When PtGaAl intermetallic (P4/nmm, no. 129) is calculated with r2SCAN, the ρ is 9.36 g/cm3, the energy above the lowest-energy combination of other phases is 1 meV atom⁻¹, the cohesive energy per atom is 4.85 eV atom⁻¹ and the N(EF) is 0.36 per eV per atom.

We ran PET-OMat-S (machine-learned potential) on B6PSb5 (P3m1, no. 156) and found that its min. optical phonon freq. at Γ (imag. as negative) is 58.82 cm^-1.

When C: diamond with 1 S, 2 Si and 1 H added, and 3 C removed, in charge state −1, structure fa7d3c is calculated with PBEsol, the total energy change from the initial state is 0.30 eV.

We ran r2SCAN on Ti3W3Al2 intermetallic (R32, no. 155) and found that its formation energy is -0.2 eV atom⁻¹.

We ran HSE06@PBE on barium chloride (BaCl2) (Pnma, no. 62) (on the lattice of BaBr2) and found that its calculated E_gap is 6.5 eV.

We ran HSE06 on potassium manganese fluoride (KMnF5) (P4/mmm, no. 123) and found that its calculated E_gap is 3.8 eV.

We ran r2SCAN on SrCu2Sn2 intermetallic (C2/m, no. 12) and found that its total magnetic moment per atom is 0.0 μB per atom.

When barium nickel oxide (Ba2Ni2O5) (I4_1/amd, no. 141) is calculated with r2SCAN, the ρ is 5.73 g/cm3.

When Be2(BO3)Br (C2, no. 5) is calculated with r2SCAN, the ρ is 2.78 g/cm3, the energy above the lowest-energy combination of other phases is -54 meV atom⁻¹ and the cohesive energy per atom is 5.88 eV atom⁻¹.

When the (010) Cu2ClI surface (Pmc2_1, no. 26) (21.0 Å film) is calculated with PBE, the CBM depth below vacuum is 4.0 eV.

In experiments on unstrained CdS (sphalerite, F-43m), the band gap is 2.42 eV (298 K). We ran HSE06@PBE on zinc-blende CdS (+1.5% biaxial strain in the (110) plane) and found that its calculated minimum direct band gap is 1.918 eV.

When cobalt zirconium germanide (Co2ZrGe) (P6_3/mmc, no. 194) (double counting: fixed, kelvin: 600) is calculated with PBEsol+DMFT at 600 K with a fixed double counting, paramagnetic, the DMFT spectral gap in the paramagnetic state is 0.0 eV, the ratio of the DMFT effective mass to the band mass is 1.4, the Sommerfeld parameter γ per f.u. in dynamical mean-field theory (DMFT) is 12.0 mJ/(mol K²), the largest PM-state long-lived site magnetic moment along one axis calculated with DMFT is 0.3 Bohr magnetons and the maximum DMFT instantaneous local moment √⟨m_z²⟩ is 1.44 Bohr magnetons.

When sodium thallium rhenium oxide (NaTlRe2O8) (P-3m1, no. 164) is calculated with r²SCAN+rVV10, the total magnetic moment per atom is 0.0 μB per atom.

When Y3Co2 intermetallic (Pnnm, no. 58) is calculated with r²SCAN+rVV10, the highest magnetic moment on any atom is 1.38 Bohr magnetons, the magnetic polarization J is 0.00 T, the absolute DOS spin polarization at EF is 0.0 % and the ferromagnetic stabilization energy relative to the lowest competing magnetic order is -9 meV per magnetic atom.

When Al2BP3 (I-4m2, no. 119) (+1% uniaxial strain along [100]) is calculated with LDA, the electron effective mass is 0.33 m0.

We ran r²SCAN+U on orthorhombic Li3Co2SbO6 and found that its calculated min. direct gap is 2.90 eV.

When Rb (Im-3m) is measured, the plasma energy is 3.65 eV (from optical plasma edge, core polarisation neglected). When body-centered cubic Rb is calculated with r2SCAN, the density of states N(E) averaged over approximately EF ± 0.2 eV is 0.819 states/eV per atom, the average vF is 8.249 10⁵ m/s, the Drude plasma energy ħω_p averaged over directions is 3.814 eV and the ⟨ρλ⟩ (orientational average) is 26.56 10⁻¹⁶ Ω m².

When V2SiN2S2 (P-6m2, no. 187) (-1.6% biaxial strain in the (0001) plane) is calculated with PBE, the out-of-plane strain ε⊥ for the (0001) orientation is 0.609 %.

We ran r²SCAN+rVV10 on RbAu intermetallic (Pm-3m, no. 221) and found that its incompressibility is 19 GPa.

We ran PBE+D4 on CaAl2Si2-type BaMg2As2 and found that its calculated E_gap is 1.1 eV.

We ran r²SCAN+rVV10 on lithium manganese zinc phosphide (Li2MnZnP2) (P4/nmm, no. 129) and found that its ρ is 3.38 g/cm3, its energy above the lowest-energy combination of other phases is 31 meV atom⁻¹ and its cohesive energy per atom is 3.25 eV atom⁻¹.

We ran PBE+D3(BJ) on a nanosheet of Sb2S3 (C2/m, no. 12) (1 layer) and found that its cleavage energy is 0.3 J m⁻².

We ran r2SCAN on manganese nickel arsenide (MnNiAs) (F-43m, no. 216) and found that its ρ is 7.10 g/cm3, its cohesive energy per atom is 4.00 eV atom⁻¹ and its N(EF) is 0.29 per eV per atom.

When copper gallium iodide (CuGaI4) (I-4, no. 82) (temperature: 300, bands: hse06, carriers: holes, doping: 19) is calculated with r²SCAN's bands fitted to HSE06's (with spin-orbit coupling), the HSE06 band gap of the underlying bands, including spin–orbit coupling is 2.51 eV.

We ran r2SCAN on LiNbO2 (P63/mmc) (no spin) and found that its incompressibility is 167 GPa.

We ran PET-OMat-S (machine-learned potential) on IrRhAl2 (P3m1) and found that its average volume per atom is 15 A^3/atom.

We ran RPBE+D3 on a neutral Sn-on-Ge antisite in SnGe (Pmma) (32-atom cell) and found that its density of states N(E) averaged over approximately EF ± 0.4 eV is 0.097 states/eV per atom.

We ran r2SCAN on Hf2NbCo3 intermetallic (P-3m1, no. 164) and found that its ρ is 11.24 g/cm3, its cohesive energy per atom is 5.85 eV atom⁻¹ and its N(EF) is 0.566 per eV per atom.

As measured, PbSe (Fm-3m) has a formation enthalpy of -98.5 kJ/mol (298.15 K, mean of electrochemical cell and calorimetry values). We ran r²SCAN+rVV10 on lead selenide (PbSe) (I4/m, no. 87) and found that its formation energy is -0.5 eV atom⁻¹.

We ran GFN1-xTB (tight binding) on tin lead germanide (Sn4PbGe5) (R3m, no. 160) and found that its min. optical phonon freq. at Γ (imag. as negative) is 20.38 cm^-1.

Measurements on Ta2Co (I4/mcm) find a volume of 15.49 Å³/atom (diffraction). When Ta2Co intermetallic (I4/mcm, no. 140) is calculated with PBE, the average volume per atom is 16 A^3/atom.

When Li2TlIn intermetallic (Fm-3m, no. 225) is calculated with isotropic Eliashberg theory in PBEsol, the isotropic Migdal–Eliashberg critical temperature is 2.0 K.